Computed values

Calculations on CoPa2O6 in P-3m1 with r2SCAN+U yield a bulk elastic modulus of 183 GPa.

With r2SCAN, we obtain for CsMnCrI6 in Cmcm a formation energy of -0.73 eV atom⁻¹.

Experiment gives CdO (Fm-3m) a formation enthalpy of -258.2 kJ/mol (monteponite). With r2SCAN+rVV10, we obtain for monteponite (CdO) a formation energy of -1.31 eV atom⁻¹.

With r2SCAN, we obtain for ZrBe2As in P4/nmm a theoretical E_gap of 0.00 eV.

When CaO (Fm-3m) is measured, the volume is 13.91 Å³/atom (diffraction). With r2SCAN, we obtain for CaO a cell volume per atom of 13.8 Å³ per atom.

With PBE, we obtain for TaVB4 in P6/mmm a magnetic moment of 0.00 μ_B/atom.

With HSE06, we obtain for LiCN in Pmmn a theoretical E_gap of 5.71 eV.

With LDA, we obtain for a freestanding sheet of MoSe2 (2L, parallel orientation, Se eclipsing Se) a theoretical min. direct gap of 1.607 eV.

Calculations on CaCO3 in P-62c with HSE06 yield a theoretical minimum direct energy gap of 6.58 eV.

Calculations on Ba2ZrSnO6 in P4/mmm with MACE-MPA-0 (machine-learned potential) yield a lowest Γ-point phonon frequency excluding acoustic modes (imaginary reported as negative) of 72.83 cm-1.

Calculations on TiMo in Pm-3m with r2SCAN yield a magnetic moment of 0.00 μ_B/atom.

Calculations on Pt15Al4B in P4mm with r2SCAN yield a magnetic moment of 0.00 μ_B/atom.

With SevenNet-0 (machine-learned potential), we obtain for WTa3Si2Ge2 in Pm (remark: doubtful: it relaxed to a cell whose proportions differ from the given one's by over 8%) a bulk elastic modulus of 178 GPa.

With HSE06, we obtain for a freestanding sheet of BiSbSe2Te (double layer, interlayer rotation 180°, Se–Se eclipsed across the interface) a theoretical E_gap of 1.16 eV.

In experiments on HgTe (F-43m) at ambient pressure, the volume is 34.01 Å³/atom (diffraction). Calculations on coloradoite (HgTe) (at a pressure of 8 GPa) with SCAN yield a cell volume per atom of 29.8 Å³ per atom.

Calculations on Cs3NbS4 in I-43m with r2SCAN+rVV10 yield a formation energy of -1.45 eV atom⁻¹.

Calculations on Ag4O in P-43m with r2SCAN yield a magnetic moment of 0.00 μ_B/atom.

With r2SCAN, we obtain for YNi in I41/amd a mass density of 6.08 g/cm3, an energy relative to competing phases of 9 meV atom⁻¹, a crystal binding energy relative to isolated atoms of 4.75 eV atom⁻¹ and a N(E_F) of 0.81 per eV per atom.

Calculations on CsAgTe in P63/mmc with r2SCAN+rVV10 yield a formation energy of -0.77 eV atom⁻¹.

Calculations on In3P2Sb in Imm2 with PBEsol yield a lowest Γ-point phonon frequency excluding acoustic modes (imaginary reported as negative) of 46.25 cm-1.

In experiments on BN (F-43m) at ambient pressure, the volume is 5.91 Å³/atom (diffraction). With PBEsol, we obtain for zincblende BN (at a pressure of 20 GPa) a cell volume per atom of 5.6 Å³ per atom.

In the lab, MgWO4 (P2/c) shows a density of 6.89 g/cm³. With r2SCAN, we obtain for MgWO4 in Cmcm a mass density of 5.70 g/cm3, an energy relative to competing phases of 58 meV atom⁻¹ and a crystal binding energy relative to isolated atoms of 6.10 eV atom⁻¹.

With PBE, we obtain for Ca3Pb in Pm-3m a theoretical E_gap of 0.00 eV.

Measurements on NaPt2 (Fd-3m) find a volume of 17.45 Å³/atom (diffraction). With PBE, we obtain for cubic Laves phase NaPt2 a cell volume per atom of 18.1 Å³ per atom.